r2SCAN run on Ca2InSi (space group P2_1/m) finished: mean net atomic charge of Ca from Bader analysis = 1.37 e, mean net atomic charge of In from Bader analysis = -1.08 e, mean net atomic charge of Si from Bader analysis = -1.65 e
rVV10 run on In2Po5 (space group C2/m), two-dimensional crystal, layer count 1 finished: cleavage energy Ecl = 0.4 J m⁻²
r2SCAN+DMFT at 600 K with U = 5.1 eV, J = 0.64 eV and a fixed double counting, paramagnetic run on Ti3Se4 (space group P63/m), u: 5.1, j: 0.64, double counting: fixed, bands: r2scan, kelvin: 600 finished: band gap of the paramagnetic state from DMFT = 0.0 eV, DFT+DMFT mass enhancement factor = 1.44, γ_DMFT per f.u. = 10.4 mJ/(mol K²), maximum persistent local moment μ_loc (one Cartesian component, paramagnetic DMFT) = 0.28 μB, highest DMFT-calculated instantaneous local moment along the quantization axis = 1.60 μB; vs lab value: Ti3Se4 (C2/m): band gap = 0 eV (metallic, no gap)
r2SCAN+U run on Ba2Co(AsO4)2 (space group P-1), absolute temperature 600 K finished: a-axis κph within one 100 nm crystallite = 1.3 W m-1 K-1, lattice contribution to the thermal conductivity along b within one grain of size 100 nm = 0.91 W m-1 K-1, single-grain lattice thermal conductivity κl (c axis, 100 nm grain) = 0.87 W m-1 K-1